First-principles data

With HSE06@PBE, we obtain for a sheet of Ga3TeS2 (+3% uniaxial strain in its plane, at right angles to a shortest lattice vector, other dimensions held) a theoretical band gap of 2.1 eV.

With DFT (r2SCAN), we obtain for Ca2BeAs2 (Ibam) a magnetic moment of 0.0 Bohr magnetons per atom.

In the lab, Au (Fm-3m) at ambient pressure shows a band gap of 0 eV (a metal, no gap). With DFT (PBE), we obtain for fcc Au (under 8 GPa pressure) a theoretical band gap of 0.0 eV.

In experiments on BH4K (F-43m), the formation enthalpy is -227 kJ/mol (cubic, 298 K). Calculations on α-BH₄K (F4̄3m, cubic) with r2SCAN+rVV10 yield a ΔHf of -0.5 eV/atom.

With r2SCAN+U, we obtain for GdO₆ScW (P3̄1c, trigonal) a ρ of 6.82 g/cm³.

Calculations on MgNa₂Sn (P6₃/mmc, hexagonal) with r2SCAN+rVV10 yield a theoretical smallest direct gap of 0.51 eV.

Calculations on an atomically thin sheet of GaIn₂SSe₂ (Cm, monoclinic) (1L) with PBE+D3(BJ) yield an energy of cleavage of 0.3 J m⁻².

With r2SCAN+rVV10, we obtain for Nb3CP2 (P63/mmc) a magnetic moment of 0.0 Bohr magnetons per atom.

Calculations on Bi₃Cr₃O₁₁ (Pn3̄, cubic) with r2SCAN+U yield a V/N of 11 A^3/atom.

Calculations on GeHf₂Ir (Cmc2₁, orthorhombic) with DFT (r2SCAN) yield a ρ of 14.01 g/cm³, a decomposition energy ΔEd (compound minus competing phases) of 14 meV per atom, a cohesive energy (E_coh) of 6.83 eV/atom and a DOS at the Fermi level of 0.32 per eV per atom.

Calculations on Cu₄KSb₂ (R3̄m, rhombohedral) with DFT (r2SCAN) yield a magnetic moment of 0.0 Bohr magnetons per atom.

With PBE against the same mixture, we obtain for LiSr2FeN2 (P42/mnm) (compare: mixture) an E(compound) − E(competing-phase mixture) in DFT-PBE of 31 meV per atom.

With r2SCAN+rVV10, we obtain for Ir₂Se₃Sn (Pm, monoclinic) a ρ of 10.30 g/cm³, a decomposition energy ΔEd (compound minus competing phases) of 26 meV per atom, a cohesive energy (E_coh) of 4.84 eV/atom and a DOS at the Fermi level of 0.38 per eV per atom.

With r2SCAN+rVV10, we obtain for Br₂La₂Te (R3̄m, rhombohedral) a V/N of 34 A^3/atom.

Calculations on LaLuZn₂ (Fm3̄m, cubic) with DFT (r2SCAN) yield a theoretical band gap of 0.0 eV.

Calculations on Pb₃SnTe₄ (Pm3̄m, cubic) with DFT (PBE) yield a transverse elastic wave velocity in the polycrystal of 1.824 km s⁻¹ and a Debye temperature derived from elastic moduli of 184.7 K.

Calculations on KS₂Sb (C2/c, monoclinic) with r2SCAN+rVV10 yield a frequency of the lowest-lying optical mode of 52 cm^-1 and an ω_max(Γ) with LO–TO splitting of 346 cm^-1.

Calculations on OPtTi₃ (I4/mcm, tetragonal) with DFT (r2SCAN) yield a ρ of 8.67 g/cm³, a decomposition energy ΔEd (compound minus competing phases) of -8 meV per atom, a cohesive energy (E_coh) of 6.15 eV/atom and a DOS at the Fermi level of 0.71 per eV per atom.

In the lab, PbTe (Fm-3m) shows a volume of 33.60 Å³/atom (diffraction). Calculations on rock-salt PbTe (Fm-3m) with DFT (r2SCAN) yield a V/N of 35 A^3/atom.

Calculations on Ra2PdAu (Fm-3m) with DFT (r2SCAN) yield a ρ of 9.52 g/cm³, a decomposition energy ΔEd (compound minus competing phases) of 65 meV per atom, a cohesive energy (E_coh) of 3.15 eV/atom and a DOS at the Fermi level of 0.47 per eV per atom.

With rev-vdW-DF2, we obtain for an atomically thin sheet of BrIn (Cmcm, orthorhombic) (3-layer) an energy of cleavage of 0.3 J m⁻².

With MS2, we obtain for CsAu3Te2 (P-3m1) (remark: doubtful: it includes the strain energy of another functional's geometry) a ΔHf of -0.3 eV/atom.

Calculations on CN₂U₂ (P3̄m1, trigonal) with DFT (r2SCAN) yield a magnetic moment of 0.4 Bohr magnetons per atom.

Calculations on GaN₂Ta (P3m1, trigonal) with DFT (PBEsol) yield a ΔHf of -0.5 eV/atom.

Calculations on Lu₂Mn₇O₁₀ (Cmc2₁, orthorhombic) with r2SCAN+U (remark: the magnetic order is undecided) yield a magnetic moment of 0.3 Bohr magnetons per atom.

Calculations on Au₂InPd (P3m1, trigonal) with DFT (PBEsol) (remark: doubtful) yield a room-temperature resistivity of 12 uOhm cm.

Calculations on CsPd2P2 (C2/m) with r2SCAN+rVV10 yield a ΔHf of -0.6 eV/atom.

Calculations on AgAl₂Ti (P6̄m2, hexagonal) with EAM (force field) (remark: doubtful: it relaxed to a cell whose proportions differ from the given one's by over 8%) yield a lowest zone-centre optic mode frequency (negative when imaginary) of 45.47 cm^-1.

Experiment gives NiZr2 (CuAl2 type (C16), I4/mcm) a bulk modulus of 119 GPa (extrapolated to 0 K). Calculations on NiZr₂ (Fddd, orthorhombic) with DFT (PBE) yield a bulk elastic modulus of 121 GPa.

Calculations on B2 LuIr (Pm-3m) with DFT (PBEsol) yield a theoretical band gap of 0.0 eV.

Experiment gives Si (phase not stated) a linear thermal expansion coefficient of 2.6 10⁻⁶/K (thermally oxidized Si substrate). With DFT (PBEsol), we obtain for Si-II (remark: doubtful) a CTE perpendicular to c at 300 K of 4.806 ×10⁻⁶ K⁻¹.

Calculations on Al2ScInN4 (P4mm) with DFT (r2SCAN) (remark: doubtful) yield a conduction-band effective mass of 0.33 m_e.